DFT results

| crystal | symmetry | case | theory | remark | result | observed |
|---|---|---|---|---|---|---|
| orthorhombic C6H4N4O2Zn | P2_12_12_1, no. 19 | - | HSE06 | - | computed minimum direct band gap 4.32 eV; bandgap calculated with spin–orbit coupling (SOC) 4.29 eV | - |
| orthorhombic ZnSm2BaO5 | Pnma, no. 62 | - | HSEsol | 4f levels left out | computed minimum direct band gap 4.52 eV | - |
| monoclinic In3AgK2Se6 | C2/c, no. 15 | r2SCAN+rVV10 optimized structure | mTASK | - | computed minimum direct band gap 2.76 eV | - |
| monoclinic Cd2Rb3O4 | C2/m, no. 12 | - | HSE06 | - | computed minimum direct band gap 0.33 eV | - |
| chalcopyrite GaAgSe2 | - | - | HSE06 | - | computed minimum direct band gap 1.43 eV | band gap = 1.8 eV (powder, optical band gap) |
| monoclinic CeO2H2F | P2_1/m, no. 11 | - | HSE06 | - | computed minimum direct band gap 3.77 eV | - |
| monoclinic PtPdSc2Sb2 | Pm, no. 6 | - | HSE06 | - | computed minimum direct band gap 0.66 eV; bandgap calculated with spin–orbit coupling (SOC) 0.45 eV; computed SOC-corrected minimum direct gap 0.54 eV | - |
| BaZnF4 | Pnma | - | HSE06 | - | computed minimum direct band gap 7.11 eV; bandgap calculated with spin–orbit coupling (SOC) 7.01 eV | - |
| monoclinic TeSe2 | P2_1/c, no. 14 | - | HSE06 | - | computed minimum direct band gap 1.46 eV; bandgap calculated with spin–orbit coupling (SOC) 1.31 eV; computed SOC-corrected minimum direct gap 1.42 eV | - |
| monoclinic AsOF | P2_1/c, no. 14 | - | HSE06 | - | computed minimum direct band gap 5.42 eV; bandgap calculated with spin–orbit coupling (SOC) 5.40 eV | - |
| BiSbO2S | Cmc21 | - | r2SCAN | - | computed minimum direct band gap 1.48 eV; bandgap calculated with spin–orbit coupling (SOC) 0.90 eV | - |
| triclinic C15H14O2S | P-1, no. 2 | - | HSE06 | - | computed minimum direct band gap 2.74 eV; bandgap calculated with spin–orbit coupling (SOC) 2.73 eV | - |
| cubic PdK2Br6 | Fm-3m, no. 225 | - | HSE06 | - | computed minimum direct band gap 1.22 eV; bandgap calculated with spin–orbit coupling (SOC) 1.12 eV | - |
| orthorhombic VCu3O6 | Cmc2_1, no. 36 | - | HSE06 | - | computed minimum direct band gap 2.45 eV | - |
| trigonal IrCoAgF6 | P-31c, no. 163 | - | r2SCAN+U | - | computed minimum direct band gap 2.30 eV; bandgap calculated with spin–orbit coupling (SOC) 1.98 eV | - |
| LiCrAs2O7 | C2 | - | HSE06 | - | computed minimum direct band gap 4.80 eV | - |